Mg2GaSn2 (Cmc21)
functional: r²SCAN
Drude plasma frequency: 5.07 eV
√⟨v_F²⟩: 7.82 ×10⁵ m/s
interconnect figure of merit ρλ: 16.4 ×10⁻¹⁶ Ω m²
minimum plasma frequency: 3.72 eV
ħω_p (max): 5.96 eV
ρλ product along the best axis: 13.9 ×10⁻¹⁶ Ω m²

Sn5Ge6C (Pm)
functional: r²SCAN
a-axis lattice constant: 7.228 Å
lattice constant b: 4.148 Å
c lattice constant: 10.17 Å
ρ: 5.672 g/cc
average nearest-neighbor distance: 2.443 Å
angle between the a and c axes of the conventional cell: 90.35 °

Cs3PaNp2Se6 (C2/m), 237Np Mössbauer spectrum
functional: r²SCAN+rVV10
neptunium isomer shift referenced to NpAl₂: 23 mm/s

Cr2Pd8Ge (Immm)
functional: r²SCAN
electronic DOS at the Fermi energy: 0.74 per eV per atom

CaLa₃Cu₂ (Pmc2₁, #26)
functional: r²SCAN
5d-projected electron count per La site in the occupied bands: 2.6
La 5d-band center vs. EF (occupied states): -1.33 eV
4f-projected electron count per La site in the occupied bands: 0.1
La 4f-band center vs. EF (occupied states): -1.18 eV
3d-projected electron count per Cu site in the occupied bands: 9.7
Cu 3d-band center vs. EF (occupied states): -3.12 eV

Ta₅Ge₃(310) surface (I4/mcm, #140), slab: large
functional: RPBE
RPBE ΔE_ads(*O): -2.506 eV

BaMg₂MnSe₄ (Cmcm, #63)
functional: r²SCAN+rVV10
ΔE_hull: 83 meV per atom
cohesive energy: 4.01 eV atom⁻¹
ρ: 4.74 g/cc

CaCd2P2 (P-3m1)
functional: HSE
calculated VBM–CBM gap: 1.65 eV
experiment: band gap 1.58 eV (powder, photoluminescence)

CaAg2SiS4 (I222)
functional: r²SCAN
static k value: 14.4

B20 chromium monogermanide (P2₁3, #198), external pressure of 6 GPa
functional: PET-OMat-S (machine-learned potential)
volume: 13.1 Å3/atom

Li₂Al₂CrSbO₈ (Cm, #8)
functional: r²SCAN+U
separation of the two highest valence bands in the VBM spin channel: 0.00 eV

CaYPd₅Si₂ (P4/mmm, #123)
functional: r²SCAN
CIE 1976 lightness: 82
a* coordinate in CIELAB color space: 1
b* value: 12
chroma (C*ab): 12

MnScGaS₄ (Pnma, #62)
functional: r²SCAN
ΔHf: -1.39 eV atom⁻¹

Cu2ZnSnS4 (P-42m), at 300 K
functional: r²SCAN
a-axis κph within one 100 nm crystallite: 4.5 W/m-K
single-grain lattice thermal conductivity κl (b axis, 100 nm grain): 4.5 W/m-K
phonon thermal conductivity in the c direction inside one 100 nm grain: 3.8 W/m-K

SrLaPt₂P₂ (P3̄m1, #164), +1% equibiaxial strain in (0001)
functional: r²SCAN
electronic density of states near the Fermi level (within about 0.2 eV): 0.199 states/eV per atom
strain energy per atom: 3.622 meV per atom
mean biaxial stress (tension positive): 2.661 GPa

tetragonal lanthanum oxyfluoride, point defect Laᵢ
functional: r²SCAN with HSE06 band edges
remark: further charges may be stable
(+3/+2) level relative to the valence band maximum: 3.51 eV
(+3/+2) level's depth below the conduction band minimum: 2.86 eV

TaSe2 (Pm)
functional: r²SCAN+rVV10
ΔE_hull: 0.0 meV per atom
ρ: 8.40 g/cc
formation energy E_f calculated with spin–orbit coupling (SOC): -0.941 eV atom⁻¹
experiment: TaSe2 (α): density 8.6 g/cm³

Si₃H₁₂GaN (R3m, #160)
functional: PET-MAD-S 1.6+D3(BJ) (machine-learned potential)
lowest optical phonon frequency at Γ (imaginary shown as negative): -163.2 cm^-1

dimolybdenum nitride (Mo₂N) (Fd3̄m, #227)
functional: r²SCAN
ΔHf: -0.28 eV atom⁻¹
experiment: Mo2N (phase not stated): formation enthalpy -19.5 kcal/mol, or -0.2819 eV/atom (298 K)

gamma′-trinickel aluminide, point defect Pb_Ni, substitution level 1/24
functional: GGA-PBEsol
⟨d⟩ from the doped site to its 12 NNs: 2.630 Å
relative change in volume per atom: 3.708 %

CsNa₂NpO₅ (Immm, #71)
functional: r²SCAN shifted to the HSE06 gap + spin-orbit coupling
refractive index in the long-wavelength limit: 1.90
high-frequency relative permittivity: 3.60
refractive index n (λ = 589 nm): 1.96
long-wavelength birefringence: 0.042
optical anisotropy Δn (589 nm): 0.018
threshold energy for direct absorption of 1 per micrometer: 2.88 eV

HgMg2S2Se (R3m)
functional: HSE
calculated lowest direct bandgap: 1.616 eV

Pd8Zn2Si (Immm)
functional: r²SCAN
interband part of Im ε(ω) at a photon energy of 0.5 eV: 66
interband part of Im ε(ω) at a photon energy of 0.75 eV: 43
interband part of Im ε(ω) at a photon energy of 1 eV: 35
interband part of Im ε(ω) at a photon energy of 1.25 eV: 33
interband part of Im ε(ω) at a photon energy of 1.5 eV: 32
interband part of Im ε(ω) at a photon energy of 2 eV: 20

CrTiNbO₆ (P4₂nm, #102)
functional: r²SCAN+U
n-type DOS effective mass: 1.8 mₑ
CB effective density of states at 300 K: 6e+19 per cm³
gap to the next-higher conduction band in the same spin channel: 0.00 eV
hole effective mass mh*: 6.6 mₑ
m*_DOS,h: 10 mₑ
effective density of states in the valence band at 300 K: 8e+20 per cm³

MgHg4S4Se (R3m), -1.6% biaxial strain in the (0001) plane
functional: CHGNet 0.3.0 (machine-learned potential)
volume: 26.7 Å3/atom

CsSrNbO₄ (P2₁/m, #11)
functional: r²SCAN
avg. Bader charge (Cs): 0.88 e
avg. Bader charge (Sr): 1.63 e
avg. Bader charge (Nb): 2.60 e
avg. Bader charge (O): -1.28 e

α-molybdenum diboride (P6/mmm, #191)
functional: r²SCAN
nearest-neighbour spacing d(B–B): 1.74 Å
NN Mo–B separation: 2.41 Å

TiNbMn₄ (R3m, #160)
functional: r²SCAN
ħω_p (intraband, unscreened): 3.29 eV
lowest principal unscreened plasma frequency: 2.93 eV
lowest plasmon energy: 9.60 eV
absorptance averaged over the solar spectrum in the opaque limit: 41 %
T_lum (film thickness 10 nm): 15 %
energy width ΔE of the hyperbolic window: 0.00 eV

P6₃/mmc Al₅C₃N (0001) covered by R3̄m Ba₃V₂O₈ (0001)
functional: r²SCAN+rVV10 with HSE06 band edges
Ev(Ba₃V₂O₈) - Ev(Al₅C₃N): -3.18 eV
Ec(Ba₃V₂O₈) - Ec(Al₅C₃N): -0.14 eV

bronze-phase titania, point defect N_O, on the 4i (0.26, 0, 0.15) site
functional: r²SCAN with HSE06 band edges
ZPL (e⁻ capture at q = 0): 2.85 eV
E_rel (e⁻ capture at q = 0): 1.06 eV
mean phonon energy ħω for electron capture at q = 0: 69 meV
Huang–Rhys factor S (lower bound, electron capture, q = 0): 15.3
vertical emission energy for radiative electron capture by the 0 state: 1.79 eV

Ta2Ni3Ge (P63/mmc)
functional: r²SCAN
Drude plasma frequency: 3.20 eV
√⟨v_F²⟩: 3.19 ×10⁵ m/s
interconnect figure of merit ρλ: 16.4 ×10⁻¹⁶ Ω m²
minimum plasma frequency: 2.80 eV
ħω_p (max): 3.89 eV
ρλ product along the best axis: 12.1 ×10⁻¹⁶ Ω m²

TaWMo₄ (C2/m, #12)
functional: r²SCAN
electronic density of states near the Fermi level (within about 0.4 eV): 0.461 states/eV per atom
frequency of the highest optical mode at Γ in the computed cell: 283.0 cm^-1